Computed values

formula  space group  system  functional  remark  result  expt.
La<sub>6</sub>N<sub>4</sub>SO  C2/m  -  MACE-MPA-0 (machine-learned potential)  -  lowest optical-branch frequency at the BZ center (negative for an imaginary mode) 50.01 cm^-1  -
KVO2(SO4)  P212121  at 300 K  r2SCAN  -  phonon thermal conductivity 1.0 W/(m K); isotope-pure lattice thermal conductivity (LTC) 1.0 W/(m K); lattice thermal conductivity κ<sub>L</sub> for 100 nm grains 0.96 W/(m K); lattice thermal diffusivity (D<sub>lat</sub>) 0.49 mm²/s; volumetric heat capacity at constant volume 2.04 MJ/(m³ K)  -
Ag<sub>2</sub>Zn<sub>3</sub>F<sub>8</sub>  C2/m  V<sub>F</sub>, on the 8j site with fractional coordinates 0.1, 0.22, 0.19  r2SCAN with HSE06 band edges  -  no-phonon line energy for hole trapping by the defect in charge state -1 2.37 eV; Franck-Condon shift d<sub>FC</sub> for capture of a hole by a center of charge -1 1.33 eV; classical barrier height E<sub>b</sub> for nonradiative h⁺ capture at q = -1 0.21 eV; PL FWHM (300 K, hole capture, initial charge -1) 0.64 eV  -
LiCu<sub>6</sub>Al<sub>6</sub>  Immm  -  r2SCAN  -  perceptual lightness L* 82; CIELAB a* (+ red, − green) 6; CIE b* -2; C* 6  -
CaMgSnO<sub>4</sub>  Imma  absolute temperature 600 K  r2SCAN  -  intragrain lattice thermal conductivity along a for a grain size of 100 nm 2.7 W/(m K); lattice thermal conductivity κ<sub>L</sub> of an individual 100 nm crystallite along the b axis 4.3 W/(m K); κ<sub>L</sub> along c in a single 100 nm grain 2.8 W/(m K)  -
cubic strontium nickel molybdate  -  -  r2SCAN+U shifted to the HSE06 gap  -  E<sub>onset</sub> (direct absorption, α = 10/μm) 3.83 eV; α at 589 nm (direct transitions only) 0.00 per μm; ideal PCE at 0.5 μm absorber thickness (direct transitions only) 0.5 %  -
amorphous silicon boron aluminum oxynitride (B/(Si+B+Al) = 0.39, Al/(Si+B+Al) = 0.21, N/(N+O) = 0.19)  -  -  r2SCAN with HSE06's shift  a learned potential made the glass  calculated Tauc gap 6.106 eV; n at 633 nm 1.592  -
Ba8H2As4O  I4/mmm  -  r2SCAN+rVV10  -  density-of-states mass of conduction electrons 0.38 m₀; conduction band effective density of states N<sub>c</sub> at room temperature 5.8e+18 cm⁻³; gap to the next-higher conduction band 0.13 eV; hole eff. mass 0.54 m₀; hole density-of-states effective mass 1.1 m₀; valence band effective density of states N<sub>v</sub> at room temperature 2.8e+19 cm⁻³  -
lithium indium ditelluride (LiInTe<sub>2</sub>)  P-3m1  pressure: 2 GPa  MACE-MPA-0 (machine-learned potential)  -  lowest optical-branch frequency at the BZ center (negative for an imaginary mode) 80.23 cm^-1  -
amorphous Hf36Si26Nb23Y15 oxide  -  -  r2SCAN+rVV10  a learned potential made the glass  ion-clamped dielectric constant 3.83; static dielectric constant ε<sub>0</sub> 16.1  -
Hf2Pt2AlSb  I-42d  holes  HSE06 + spin-orbit coupling  -  peak thermoelectric power factor per relaxation time at room temperature 9.3 ×10¹⁰ W/(m K² s); peak thermoelectric power factor per relaxation time at 600 K 21 ×10¹⁰ W/(m K² s); peak thermoelectric power factor per relaxation time at 900 K 29 ×10¹⁰ W/(m K² s)  -
tin hexaselenohypodiphosphate (Sn<sub>2</sub>P<sub>2</sub>Se<sub>6</sub>)  P2<sub>1</sub>/c  electrons  r2SCAN + spin-orbit coupling  -  Seebeck coefficient α for a doping density of 1e+18/cm³ at room temperature -528 μV K⁻¹; Seebeck coefficient α for a doping density of 1e+19/cm³ at room temperature -330 μV K⁻¹; Seebeck coefficient α for a doping density of 1e+20/cm³ at room temperature -135 μV K⁻¹; Seebeck coefficient α for a doping density of 1e+21/cm³ at room temperature -27 μV K⁻¹  -
LaCe<sub>2</sub>Fe<sub>3</sub>Ge<sub>9</sub>  Fmm2  -  PBEsol  -  mean density of states in a window of roughly ±0.4 eV centred on E<sub>F</sub> 1.358 states/eV per atom  -
La<sub>4</sub>OsRhCl<sub>2</sub>  P2/m  -  r2SCAN+rVV10  -  average QTAIM charge of La 1.38 e; average QTAIM charge of Os -1.99 e; average QTAIM charge of Rh -1.77 e; average QTAIM charge of Cl -0.88 e  -
CoNi<sub>3</sub>Ag<sub>2</sub>  P2/m  at the lattice parameters of CoNi<sub>3</sub>Cu<sub>2</sub>  HSE06  -  mean density of states in a window of roughly ±0.2 eV centred on E<sub>F</sub> 0.268 states/eV per atom; spin polarization near E<sub>F</sub> -15.23 %; largest local spin magnetic moment μ<sub>spin</sub> 2.231 Bohr magnetons  -
BiNiSe  P2<sub>1</sub>3  (110)-oriented surface, half a plane of Se termination above Ni  r2SCAN  -  surface energy σ 0.66 J m-2  -
Ba<sub>6</sub>PtAg<sub>2</sub>  P2<sub>1</sub>/c  -  r2SCAN  -  modulus of elasticity in shear 5.8 GPa; modulus of elasticity in tension 15.4 GPa; transverse contraction ratio 0.32; ρ<sub>calc</sub> 4.97 g/cm^3; bulk modulus under hydrostatic loading 13.9 GPa; A<sub>U</sub> 1.1  -
Th2Ni17-type Ti<sub>2</sub>Be<sub>17</sub>  -  -  r2SCAN  metallic, and in good metals electrons carry most of the heat  B/G ratio 0.83; speed of sound (longitudinal) 11.7 km/s; transverse speed of sound 7.96 km/s; average sound velocity 8.68 km/s; Debye temperature 1253 K; κ<sub>min</sub> 3.6 W/(m K)  -
BaY2CuO5  Pnma  -  r2SCAN+D4  -  enthalpy of formation -3.03 eV atom⁻¹  formation enthalpy = -2656 kJ/mol (orthorhombic Pnma, 298 K, dissolution calorimetry)
BaCa3Zn4Ge4  C2/m  -1.6% uniaxial strain along [001]  r2SCAN  -  volume per atom 23.0 Å^3/atom  -
WPdAu  P4/nmm  -  r2SCAN  -  asymmetry parameter of the electric field gradient at W 0.00; principal EFG component V<sub>zz</sub> at the Pd site -0.81 ×10²¹ V/m²; asymmetry parameter of the electric field gradient at Pd 0.00; magnitude of the Pd quadrupole coupling constant 12.9 MHz; highest-frequency Pd NQR line 3.87 MHz  -
cubic CaS(100) with a cubic RbHgF<sub>3</sub>(100) overlayer  -  -  r2SCAN+rVV10 with HSE06 band edges  -  E<sub>v</sub>(RbHgF<sub>3</sub>) - E<sub>v</sub>(CaS) -1.15 eV; E<sub>c</sub>(RbHgF<sub>3</sub>) - E<sub>c</sub>(CaS) -2.32 eV  -
Na<sub>2</sub>Sr<sub>2</sub>(SO<sub>4</sub>)<sub>3</sub>  I2<sub>1</sub>3  -  HSE06  without LO-TO splitting  highest-frequency Γ mode without LO–TO splitting 1224 cm^-1  -
PbPa<sub>2</sub>F<sub>11</sub>  Ibam  -  r2SCAN  -  absolute local spin moment on Pa including SOC 0.34 Bohr magnetons; total spin moment M<sub>spin</sub> with spin–orbit coupling (SOC) 0.85 μB per formula unit  -
MgMn<sub>2</sub>Te<sub>3</sub>  I-4m2  -  r2SCAN+rVV10  -  compression modulus 41 GPa  -
Ba<sub>2</sub>CrO<sub>4</sub>  Pnma  (101)-oriented surface, 2 O termination above Ba, from the bulk band edges  r2SCAN+U  -  conduction band minimum below the vacuum level 1.21 eV  -
Ta6VMo5  Immm  -  r2SCAN  -  orbital-resolved DOS at E<sub>F</sub> for Ta 5d (eV⁻¹ per Ta atom) 0.40; orbital-resolved DOS at E<sub>F</sub> for V 3d (eV⁻¹ per V atom) 0.80; orbital-resolved DOS at E<sub>F</sub> for Mo 4d (eV⁻¹ per Mo atom) 0.58  -
PrPtGa  Pnma  -  r2SCAN  -  average QTAIM charge of Pr 1.55 e; average QTAIM charge of Pt -1.62 e; average QTAIM charge of Ga 0.08 e  -
Ir<sub>5</sub>Pd  P4/mmm  -  PBEsol  -  volume per atom 14.2 Å^3/atom  -
CsMgPO<sub>4</sub>·6H<sub>2</sub>O  P6<sub>3</sub>mc  -  r2SCAN+rVV10  -  2p-projected electron count per O site in the occupied bands 5.1; mean energy of the filled oxygen 2p states measured from the valence band edge -2.93 eV  -
BaIr<sub>2</sub>Al<sub>9</sub>  P6/mmm  -  r2SCAN  -  compression modulus 94 GPa  -
ScIn3GaN5  R3m  -  PET-MAD-S 1.6+D3(BJ) (machine-learned potential)  -  enthalpy of formation -0.57 eV atom⁻¹  -